Simulation summary

BEEF-vdW run on orthorhombic Mo3Pt5 in No. 55 finished: V/N = 15.7 Å^3/atom
HSE run on cubic TaCr2 in No. 227 finished: V/N = 13.5 Å^3/atom; vs experiment: TaCr2 (P63/mmc): volume 14.11 Å³/atom (diffraction)
CHGNet 0.3.0 (machine-learned potential) run on monoclinic K2Cd2STeSe in No. 8, -1.5% biaxial strain in the (001) plane finished: V/N = 33.0 Å^3/atom
r²SCAN run on tetragonal Sc4Co in No. 87 finished: V/N = 20.9 Å^3/atom
r²SCAN run on SrCd2YTe4 in Imma, Imma order with 62% unlike pairs finished: V/N = 31.3 Å^3/atom
HSE run on In7PAs4Sb2 in R3m finished: V/N = 29.9 Å^3/atom
GAM run on CaInGe in P63/mmc finished: V/N = 25.6 Å^3/atom
SevenNet-0 (machine-learned potential) run on orthorhombic VWCN in No. 38 finished: V/N = 9.7 Å^3/atom